First-principles data

Compound & Symmetry & Case & lab value & Theory & Result \\
\hline
ScGa$_5$B$_6$O$_{18}$ & C2 & - & - & r2SCAN & incompressibility 206 GPa \\
CoNi4Si & Amm2 & - & - & r2SCAN & ΔE$_f$ -0.21 eV per atom \\
AlRe$_2$ & I4/mmm & - & - & PBE & volume per atom 14.5 A^3/atom \\
Ga$_3$InP$_4$ & P$\bar{4}$m2 & - & - & PBEsol & calculated smallest valence-to-conduction band gap at the same k-point 1.290 eV \\
AlBN$_2$ & Pm & applied [010]–[100] shear of +1.8% & - & rev-vdW-DF2 & mean NN distance 1.537 Å; shortest B–neighbor distance in the first coordination shell 1.377 Å; longest center-to-vertex distance in the B coordination polyhedron 1.377 Å \\
B2 RuGa & Pm-3m & +2% biaxial strain in the (110) plane & unstrained RuGa (Pm-3m): volume 13.64 Å³/atom (diffraction) & PBEsol & volume per atom 13.7 A^3/atom \\
TiCaN$_2$ & R$\bar{3}$m & - & - & HSE06 & calculated E$_{gap}$ 0.85 eV \\
hexagonal close-packed Ag & - & - & volume 17.81 Å³/atom (diffraction) & PBEsol & volume per atom 16.6 A^3/atom \\
rutile RuO$_2$ & - & ε$_{biax}$ = +1% in the (001) plane & - & LDA & density of states within about 0.2 eV of the Fermi energy 0.601 states/eV per atom; E(ε) − E(0) 2.495 meV atom⁻¹; mean in-plane normal stress in the tension-positive convention 4.288 GPa \\
CeSiO4 & I41/amd & - & - & r2SCAN & off-diagonal fraction κ$_{OD}$/κ$_L$ at 300 K (BTE, r2SCAN) 3 %; max/min LTC anisotropy at 300 K (DFT-r2SCAN + BTE) 1.26; r2SCAN BTE phonon thermal conductivity κ$_{ph}$ in the direction of poorest heat conduction at 300 K 10.27 W/m·K; average frequency-normalised phonon linewidth at 300 K (Boltzmann transport, r2SCAN) 1.2 %; maximum directional lattice thermal conductivity at 300 K from the Boltzmann transport equation with r2SCAN 12.91 W/m·K; cutoff MFP giving half of the total lattice thermal conductivity at 300 K by the BTE with the r2SCAN meta-GGA 36.6 nm \\
PdSrCl$_4$ & I4/mcm & Na$_{Sr}$ defect & - & the study of a defect (r2SCAN, against HSE06's band edges, with one trapped carrier's self-interaction removed) & E$_f$(defect) at E$_F$ = (E$_V$ + E$_C$)/2 for the most favorable chemical potentials 0.79 eV \\
C impurity in 400-nm-thick Ga$_{18}$In$_{18}$N$_{36}$ with a doping concentration of 3 × 10¹⁶ cm⁻³ & - & - & - & VASP (PBE+U) & transition level referenced to the VBM 0.7935 eV; open-circuit photovoltage 1.20 V; log10 of the dark current density -14.4 A/cm² \\
In3BSb4 & P-43m & - & - & LDA & volume per atom 28.8 A^3/atom \\
HfSnO$_4$ & Cmmm & - & - & PBEsol & calculated smallest valence-to-conduction band gap at the same k-point 2.311 eV \\
GaInZnTe$_4$ & I$\bar{4}$ & - & - & r2SCAN & crystallographic density D$_x$ 5.56 g/cm³; decomposition energy ΔE$_d$ (compound minus competing phases) 3 meV atom⁻¹; E$_{coh}$ 2.74 eV per atom \\
AlB2-type ZrB2 & P6/mmm & -0.8% uniaxial strain along [11-20] & - & r2SCAN & density of states within about 0.2 eV of the Fermi energy 0.092 states/eV per atom; orientationally averaged unscreened plasma frequency 4.524 eV; ρ × λ (directional average) 23.18 10⁻¹⁶ Ω m²; E(ε) − E(0) 1.119 meV atom⁻¹; uniaxial stress (+ tensile, − compressive) -4.443 GPa \\